Calculated properties

According to HSE06 hybrid DFT, RuRh (Pmmn) has a calculated band gap of 0.00 eV.
According to r2SCAN meta-GGA, y-Y₂Si₂O₇ has an electron Frohlich coupling of 3.18, an electron polaron binding of 196 meV, an electron polaron mass of 1.3 m_e, a hole Frohlich coupling of 6.33 and a mean longitudinal polar phonon of 59 meV.
According to r2SCAN meta-GGA, Cs₂RbOsO₄ (C2) has an effective density of valence states at 300 K of 6.8e+20 per cm³, a distance to the next valence band of its spin of 1.65 eV and a distance to the valence top of the other spin of 1.47 eV.
According to r2SCAN+rVV10, a (31-2)-oriented surface of Sc₅Se₈ (C2/m) (outermost layer Se, subsurface Se and Sc) has a tensile surface stress averaged over directions of 0.3 N/m.
At the r2SCAN + SOC level, Zn₂AlSb(OH)₁₂ (P-3) shows a valence spin splitting of 0.00 meV, a valence spin splitting coefficient α of 0.00 eV Å, a conduction spin splitting of 0.00 meV and a conduction spin splitting coefficient α of 0.00 eV Å.
According to r2SCAN meta-GGA, a random mixed crystal of Fe₀.₅Cr₁.₅B (I4/mcm) has a volume of 9.2 Å³/atom.
At the HSE06 + SOC level, CB electrons in Sr₂BiSbO₆ (C2/m) shows a highest power factor over relaxation time (300 K) of 8.9 ×10¹⁰ W/(m K² s), a highest power factor over relaxation time (600 K) of 28 ×10¹⁰ W/(m K² s) and a highest power factor over relaxation time (900 K) of 45 ×10¹⁰ W/(m K² s).
According to r2SCAN meta-GGA, LiAuF₄ (I4/mcm) has a formation energy of -1.87 eV/atom.
At the r2SCAN + SOC level, C₃₀H₄₁KO₆Si (R3m) shows a r2SCAN gap with the coupling of 3.07 eV.
According to r2SCAN meta-GGA, Ca₂RhPd (P4/mmm) has a states at the Fermi level of 0.36 per eV per atom.
At the r2SCAN meta-GGA level, cubic K₃Sb (Fm-3m) shows a volume of 37.8 Å³/atom. Experimentally, it has a volume of 38.29 Å³/atom (diffraction).
According to r2SCAN meta-GGA, GaAsO4·H2O (C2/c) has an electrons per atom (filled shells, As 4s) of 0.5, a band centre from the valence band top (filled shells, As 4s) of -8.51 eV, an electrons per atom (filled shells, As 4p) of 1.2, a band centre from the valence band top (filled shells, As 4p) of -4.56 eV, an electrons per atom (filled shells, O 2p) of 4.9 and a band centre from the valence band top (filled shells, O 2p) of -2.77 eV.